Calculated properties

PET-OMAD-S (machine-learned potential) gives rock-salt CsF (Fm-3m) (at 2 GPa) an isotropic shear modulus μ (Hill approximation) of 12.25 GPa, a Young's modulus (Voigt–Reuss–Hill average) of 32.92 GPa, an elastic stiffness c11 of 68.66 GPa, an elastic stiffness c12 of 18.21 GPa, an elastic stiffness c44 of 7.21 GPa and a Poisson's ratio (Voigt–Reuss–Hill average) of 0.343. In the lab, CsF (NaCl structure, Fm-3m) at ambient pressure shows a shear modulus of 9.61 GPa (polycrystal, 298 K, Voigt-Reuss-Hill average of single-crystal constants, from single-crystal elastic constants), a Young's modulus of 25.41 GPa (polycrystal, 298 K, Voigt-Reuss-Hill average of single-crystal constants, from single-crystal elastic constants), a C11 of 44.06 GPa (single crystal, 298 K, adiabatic, ultrasonic), a C12 of 13.8 GPa, a C44 of 7.03 GPa and a Poisson's ratio of 0.323 (polycrystal, 298 K, Voigt-Reuss-Hill average of single-crystal constants, from single-crystal elastic constants).
r2SCAN+rVV10 predicts that Cs$_2$SnS$_3$ (Cmcm, No. 63) has a ΔH$_f$ of -1.1 eV/atom.
MACE-MPA-0 (machine-learned potential) gives WVN$_2$ (P-6m2, No. 187) a frequency of the lowest Γ-point optical mode (negative values denote imaginary frequencies) of 148.0 cm⁻¹.
r2SCAN+rVV10 gives Sn3Te4 (R-3m) a density of 6.45 g cm⁻³, an energy above the convex hull of competing phases of 0 meV atom⁻¹, an atomization energy per atom of 3.13 eV/atom and a density of states at the Fermi level of 0.45 per eV per atom.
r²SCAN predicts that ZrMo$_4$Tc$_4$ (I4/mmm, No. 139) has a density of 10.23 g cm⁻³, an energy above the convex hull of competing phases of 118 meV atom⁻¹, an atomization energy per atom of 5.93 eV/atom and a density of states at the Fermi level of 0.70 per eV per atom.
r²SCAN predicts that La$_2$Ni$_2$Sn (Immm, No. 71) has a net magnetic moment μ of 0.0 μB/atom.
GW (G0W0@LDA) predicts that cubic diamond (C) (at 8 GPa) has a calculated minimum direct energy gap of 7.425 eV. As measured, C (diamond, Fd-3m) at ambient pressure has a smallest direct gap of 7.12 eV (onset of direct absorption, natural diamond, optical absorption).
r2SCAN+rVV10 gives LiCu$_2$Sn (P6$_3$/mmc, No. 194) a density of 7.10 g cm⁻³, an energy above the convex hull of competing phases of 16 meV atom⁻¹, an atomization energy per atom of 3.53 eV/atom and a density of states at the Fermi level of 0.21 per eV per atom.
GGA-PBEsol predicts that rock-salt KF has a calculated band gap of 6.1 eV. In experiments on it, the band gap is 10.7 eV (rocksalt).
GGA-PBEsol predicts that BaCdSi$_2$ (Amm2, No. 38) has a density of 4.981 g cm⁻³, an avg. NN distance r$_{NN}$ of 2.739 Å, a lattice constant a of 3.819 Å, a lattice parameter b of 4.193 Å, a length of lattice vector c of 12.74 Å and an average first-shell bond length around the Si site of 2.895 Å.
r²SCAN predicts that LaPt$_2$Si$_2$ (P4/nmm, No. 129) has a density of 10.63 g cm⁻³, an energy above the convex hull of competing phases of 47 meV atom⁻¹, an atomization energy per atom of 6.07 eV/atom and a density of states at the Fermi level of 0.46 per eV per atom.
GGA-PBEsol gives Li$_2$Ca$_3$Al$_7$ (R-3m, No. 166) a ΔH$_f$ of -0.3 eV/atom.
HSE06 gives Ir$_3$Sn$_7$ (Im-3m, No. 229) a calculated band gap of 0.0 eV.
r²SCAN gives BaSrHg$_2$O$_4$ (Pnnm, No. 58) a ΔH$_f$ of -1.8 eV/atom.
r²SCAN predicts that KCa$_7$ (Fm-3m, No. 225) has an imaginary part of the interband dielectric function averaged over 800–2500 nm of 13.1, a spectrally averaged (700–1350 nm) volume-normalised absorption of a small nanosphere in water of 6.0 μm² per μm³ and a spectrally averaged (400–700 nm) volume-normalised absorption of a small nanosphere in water of 95.7 μm² per μm³.
PBEsol with the coupling to phonons gives Li2HgCd (F-43m) an electronic heat capacity coefficient γ$_{el}$ of 4.54 mJ/(mol K²).
r2SCAN, for the best-conducting or the mean polarisation gives Cu$_9$Al$_{16}$ (Fm-3m, No. 225) a ħω_p of the lowest plasmon (most conductive polarisation or polarisation average) of 1.78 eV.
r²SCAN predicts that GdGaAl3 (I4mm) has a net magnetic moment μ of 0.0 μB/atom.
GGA-PBE gives MoSi$_2$ (P6$_2$22, No. 180) a ΔH$_f$ of -0.5 eV/atom. In the lab, MoSi2 (I4/mmm) shows a formation enthalpy of -137 kJ/mol (at 298 K, by combustion calorimetry).
GGA-PBEsol gives LiTiO$_2$ (P-3m1, No. 164) a cell volume per atom of 9 Å³/atom.
r²SCAN gives Lu$_5$CuPb$_3$ (P6$_3$/mcm, No. 193) a density of 11.50 g cm⁻³, an energy above the convex hull of competing phases of 12 meV atom⁻¹, an atomization energy per atom of 4.30 eV/atom and a density of states at the Fermi level of 0.61 per eV per atom.
GGA-PBEsol gives LaI2 (Fm-3m) a cell volume per atom of 38 Å³/atom. Experimentally, LaI2 (I4/mmm) has a volume of 35.81 Å³/atom (diffraction).
r²SCAN gives CaY$_4$Si$_3$O$_{13}$ (P6$_3$, No. 173) a net magnetic moment μ of 0.0 μB/atom.
PBE+D3 predicts that InP (under uniaxial strain of +1.2% in the [110] direction) has an electron band mass of 0.05 m₀. As measured, unstrained InP (cubic, F-43m) has an electron mass of 0.08 m_e.
r²SCAN gives Ca4Rh3H12 (Im-3m) a r2SCAN electron-phonon resistivity at 300 K in the lowest-resistivity direction of 3.76 μΩ-cm, a r2SCAN electrical resistivity anisotropy ratio (max/min) of 1, a ρ$_{ph}$(77 K) from Ziman's formula with r2SCAN of 0.28 μΩ-cm, a phonon-limited TCR at 300 K of 0.676 % per K, a Drude mean free time of electrons at 300 K from the r2SCAN functional of 57.2 fs and a r2SCAN plasma frequency of 4.77 eV.
r²SCAN gives HfSiC$_2$ (P-4m2, No. 115) a lattice constant a of 3.299 Å, a length of lattice vector c of 4.794 Å, a density of 7.338 g cm⁻³ and an avg. NN distance r$_{NN}$ of 1.996 Å.
WC gives 3R-CaSi$_2$ (R-3m, No. 166) (remark: doubtful: it includes the strain energy of another functional's geometry) a ΔH$_f$ of -0.4 eV/atom. In experiments on CaSi2 (C12, R-3m), the formation enthalpy is -151 kJ/mol, or -0.522 eV/atom (298 K).
PET-OMAD-S (machine-learned potential) predicts that AgHF2 (R-3m) has a cell volume per atom of 14 Å³/atom.
GGA-PBEsol predicts that a $\mathrm{Cr_{Nb}}$ center in NbP (P-6m2, No. 187) (12.5% Cr doping, +1.5% biaxial strain in the (0001) plane) has a lattice constant a of 3.340 Å, a length of lattice vector c of 3.221 Å, a mean distance between the dopant and its 6 nearest neighbours of 2.445 Å and a ΔV$_{atom}$/V$_{atom}$ of -1.885 %.
PBE+D3(BJ) predicts that a 2D sheet of Ta$_2$Mo$_2$O$_{11}$ (R-3m, No. 166) (number of layers: 2) has a cleavage energy E$_{cl}$ of 0.5 J/m².
GGA-PBE gives Rb$_2$SnO$_2$ (P2$_1$2$_1$2$_1$, No. 19) a ΔH$_f$ of -1.4 eV/atom.
LAK predicts that SnSi$_3$ (P3m1, No. 156) (+1% isotropic strain within the (0001) plane) has a cell volume per atom of 25 Å³/atom.